First-principles data

## YPbCl$_{5}$ (#19)
r2SCAN+rVV10 results
mean atomic volume: 27.0 A^3/atom

## Cu$_{2}$SrAs$_{2}$ (#139)
r2SCAN results
mean atomic volume: 19.0 A^3/atom

## RePdCl$_{6}$ (#148)
r2SCAN+rVV10 results
mean atomic volume: 22.7 A^3/atom

## tantalum metal (#229), P = 8 GPa
r2SCAN results
mean atomic volume: 17.5 A^3/atom
measured: Ta (Im-3m) at ambient pressure: volume = 18.06 Å³/atom (diffraction)

## Rh$_{3}$Ir (#221)
r2SCAN results
mean atomic volume: 13.9 A^3/atom

## CuGe$_{2}$P$_{3}$ (#9)
HSE06+D3 results
mean atomic volume: 18.5 A^3/atom

## SrLiGe$_{2}$ (#62)
r2SCAN+rVV10 results
mean atomic volume: 22.8 A^3/atom

## CdClF (#129)
PBE0 results
mean atomic volume: 18.4 A^3/atom

## GaRuCl5 (C2/c)
r2SCAN results
mean atomic volume: 23.3 A^3/atom

## AlB$_{2}$N$_{2}$P (#119)
LDA results
mean atomic volume: 9.1 A^3/atom

## ZrMoNi2Ga2 (P-62m)
PBE results
mean atomic volume: 14.8 A^3/atom

## LiKTe (#129)
PBEsol results
mean atomic volume: 28.9 A^3/atom
measured: volume = 30.12 Å³/atom (diffraction)

## hexagonal LiO (P63/mmc), at 1.5 GPa
PBE results
mean atomic volume: 8.1 A^3/atom
measured: LiO (P63/mmc) at ambient pressure: volume = 8.47 Å³/atom (diffraction)

## Al$_{2}$PSb (#115), uniaxial strain ∥ [110]: -1.2%
LDA results
mean atomic volume: 23.8 A^3/atom

## α-elemental tin (#227)
r2SCAN results
mean atomic volume: 35.4 A^3/atom
measured: volume = 34.19 Å³/atom (diffraction)

## Na3AgS2 (Ibam)
rev-vdW-DF2 results
mean atomic volume: 23.1 A^3/atom
measured: volume = 23.06 Å³/atom (diffraction)

## NbPrBa$_{2}$O$_{6}$ (#148)
r2SCAN results
mean atomic volume: 16.1 A^3/atom
measured: NbPrBa2O6 (P21/c): volume = 15.77 Å³/atom (diffraction)

## Hf$_{2}$Ge (#140), ε$_{biax}$ = +2.4% in the (001) plane
PBE results
mean atomic volume: 20.3 A^3/atom

## TiWCo6 (P-6m2)
PBEsol results
mean atomic volume: 11.1 A^3/atom

## Al$_{2}$ScN$_{3}$ (#156)
MACE-MPA-0 (machine-learned potential) results
mean atomic volume: 12.0 A^3/atom

## dicesium disulfide (#205)
r2SCAN+rVV10 results
mean atomic volume: 43.1 A^3/atom
measured: Cs2S2 (Immm): volume = 43.97 Å³/atom (diffraction)

## AlB2-type niobium diboride (#191), P = 6 GPa
PBE results
mean atomic volume: 9.1 A^3/atom

## Ge$_{3}$Sn$_{3}$N$_{8}$ (#6)
PBEsol results
mean atomic volume: 14.4 A^3/atom

## alpha-Ti (P63/mmc)
PBEsol results
mean atomic volume: 16.6 A^3/atom
measured: volume = 17.66 Å³/atom (diffraction)